First-principles data

tetragonal calcium aluminum nitride (Ca4Al2N) (I4_1/amd) by r²SCAN -> volume per atom 24 Å³ per atom
cubic lithium cobalt aluminum oxide (LiCo4AlO8) (F-43m) by r2SCAN+U -> volume per atom 9 Å³ per atom
triclinic magnesium cadmium zinc selenide (MgCd3Zn2Se6) (P1) by GGA-PBEsol -> volume per atom 26 Å³ per atom
Sc2ZrInB (P4/mmm) by r²SCAN -> volume per atom 20 Å³ per atom
cubic Ti-Fe-Co-Ga compound TiFeCoGa (F-43m) by vdW-DF3-opt2 -> volume per atom 12 Å³ per atom
orthorhombic Ga1 O1 Sb1 Sc4 (Cmcm) by r²SCAN -> volume per atom 19 Å³ per atom
tetragonal indium sulfide (In4S) (I4/m) by r2SCAN+rVV10 -> volume per atom 24 Å³ per atom
Bi2Te3-type In2Te3 by r2SCAN+D3(BJ) -> volume per atom 31 Å³ per atom; vs experiment: In2Te3 (F-43m): volume = 35.18 Å³/atom (diffraction)
CeScSi (I4/mmm) by GGA-PBEsol -> volume per atom 23 Å³ per atom; vs experiment: volume = 24.26 Å³/atom (diffraction)
triclinic potassium silver gallium fluoride (K24Ag7GaF48) (P-1) by r²SCAN -> volume per atom 16 Å³ per atom
NaRh5P3 (Pnma) by r²SCAN -> volume per atom 14 Å³ per atom
monoclinic Ru-Cu-Al compound Ru2CuAl6 (C2/c), -1.5% strain applied along the [010] axis by r²SCAN -> volume per atom 16 Å³ per atom
tetragonal V-Ir-Zn compound V4Ir5Zn (P4/mmm) by r²SCAN -> volume per atom 14 Å³ per atom
tetragonal Y-Ag-Al compound YAg6Al2 (P4/mmm) by r²SCAN -> volume per atom 19 Å³ per atom